Simulation summary

Calculations on monoclinic Co6Al19 (space group C2/m, no. 12) (pH: 7) with a Pourbaix diagram (r²SCAN, with tabulated energies of ions and oxides) yield an aqueous decomposition free energy ΔG_pbx at 0 V and pH 7 of 3.14 eV/atom and a mole fraction of constituent elements other than O and H leached or evolved as gas at 0 V, pH 7 of 24 %.